formula & symmetry & system & measured & theory & remark & result \\
\hline
KBC7 & P-6m2 & - & - & DFT (r2SCAN) & - & volume 13.1 Å³/atom \\
211 MAX phase Nb2AlC & - & lattice parameters set to Nb2GaC values & - & DFT (LDA) & - & density of states within about 0.2 eV of the Fermi level 0.400 states/eV per atom \\
NaTiH4 & P4/nbm & - & - & DFT (r2SCAN) & - & density 2.21 g/cm³; cohesive energy 2.73 eV/atom \\
Pd2Pt4Si3 & I-4m2 & - & - & DFT (PBE) & - & formation energy -0.70 eV/atom \\
CaYMn4Ge4 & P4/mmm & - & - & DFT (r2SCAN) & - & density 5.74 g/cm³; energy above competing phases -1 meV/atom; cohesive energy 4.01 eV/atom; states at Fermi level 0.28 per eV per atom \\
TiMn2Co4Si & P4/mmm & - & - & DFT (r2SCAN) & - & formation energy -0.41 eV/atom \\
HgSe & P43 & - & HgSe (F-43m): formation enthalpy -46 kJ/mol (298 K, thermochemical tables) & DFT (r2SCAN) & - & formation energy -0.18 eV/atom \\
ordered Sn0.2Si0.8C & R3m & - & - & DFT (PBE) & - & hole mass (harmonic mean over directions) 0.611 m_e \\
MgV8O9 & Pmmn & - & - & DFT (r2SCAN) & - & formation energy -2.30 eV/atom \\
TiVMoC2 & R3m & - & - & PET-OMat-S (machine-learned potential) & - & bulk modulus 225 GPa \\
Mg3MnTe4 & Amm2 & - & - & r²SCAN+rVV10 & - & largest atomic moment 4.39 μB; magnetisation 0.00 T; lead of parallel spins over the best other order -27 meV per magnetic atom \\
SD-Li2PO2N & - & - & - & DD-r²SCANH & - & theoretical band gap 9.54 eV \\
GeBiSbSe4 & - & 2D sheet, bilayer, 0° twist, Se over deeper-lying Se & - & rev-vdW-DF2 & - & density of states within about 0.2 eV of the Fermi level 0.120 states/eV per atom \\
Al5GaSb6(010) & Cm & slab thickness = 19.8 Å & - & vdW-DF2 & - & theoretical smallest direct gap 1.040 eV \\
Rb2LiAlF6 & P-3m1 & - & - & hybrid DFT (HSE06) & - & formation energy -3.31 eV/atom \\
AlB2-type TaB2 & P6/mmm & applied [1-100]–[0001] shear of +3.6% & - & DFT (PBEsol) & - & lowest optical phonon at the zone centre (negative if imaginary) 395.6 cm⁻¹; electron-phonon coupling constant λ 0.895; electrons' mean free path at 300 K 6.439 nm \\
Rb2CaBiI & P4/nmm & temperature: 300, bands: hse06, carriers: electrons, doping: 19 & - & derived from HSE06 and from r²SCAN's bands fitted to HSE06's (with spin-orbit coupling) & - & theoretical band gap with spin-orbit coupling 1.40 eV \\
BaCd & Pm-3m & - & - & r²SCAN+rVV10 & - & magnetic moment 0.00 μB/atom \\
PtGeS & Pca21 & - & - & DFT (r2SCAN) & - & Debye mean of the sound speeds 3.30 km/s; highest sound speed in any direction 5.63 km/s; lowest sound speed in any direction 2.68 km/s; acoustic impedance of a polycrystal 50.4 MRayl; least lattice thermal conductivity at 300 K by Cahill's model 0.85 W/(m K) \\
Zn2GaSbO6 & R3 & - & - & DD-r²SCANH with spin-orbit coupling & - & theoretical band gap 4.46 eV \\
Sb2S6O21 & P-1 & - & - & r²SCAN+rVV10 & - & magnetic moment 0.00 μB/atom \\
Li2ZrN2 & P-3m1 & -0.8% biaxial strain in the (0001) plane & - & DFT (r2SCAN) & - & theoretical smallest direct gap 2.724 eV \\
B2 ZrRu & Pm-3m & -1.5% biaxial strain in the (001) plane & - & DFT (PBEsol) & - & density 9.634 g/cm³; mean distance to the nearest neighbour 2.782 Å; shortest distance from Zr to its first shell of neighbours 2.782 Å; longest distance from Zr to its first shell of neighbours 2.782 Å; strain normal to the (001) plane 1.205 % \\
YSc4InN6 & Cm & applied [010]–[001] shear of +3.6% & - & DFT (r2SCAN) & doubtful & mean electronic relative permittivity 8.793; long-wavelength refractive index (mean over directions) 2.965 \\
Mn2VO3(PO4) & Cm & - & - & r²SCAN+U & - & formation energy -2.41 eV/atom \\
LuBiO3 & P4/nmm & - & - & r²SCANh & - & magnetic moment 0.00 μB/atom \\
MgGeAs2(010) & Pna2_1 & slab thickness = 4.2 Å & - & DFT (PBEsol) & - & surface energy 0.52 J/m2 \\
NH4FeS2 & C2/c & - & - & r²SCAN+rVV10 & - & volume 12.8 Å³/atom \\
Al2GaP2As & I-4m2 & - & - & GFN1-xTB (tight binding) & - & shear modulus (Hill average) 35.14 GPa; Young's modulus (Hill average) 90.00 GPa; elastic constant C11 123.1 GPa; elastic constant C12 29.51 GPa; elastic constant C13 52.86 GPa; elastic constant C33 98.37 GPa \\
rhombohedral double perovskite Sr2CrOsO6 & - & transition: Curie & - & r²SCAN+U fit to orders & - & mean-field Curie temperature by the fit to orders 827 K; Curie-Weiss temperature by the fit to orders -1203 K; magnon bandwidth by the fit to orders 167 meV \\
ordered Ge0.75Si0.25 & P-4m2 & uniaxial strain ε = +1.5% along [001] & - & hybrid DFT (HSE06) & - & theoretical band gap 0.86 eV \\
KLuS2 & R-3m & - & - & DFT (r2SCAN) & - & electron effective mass 0.54 m_e \\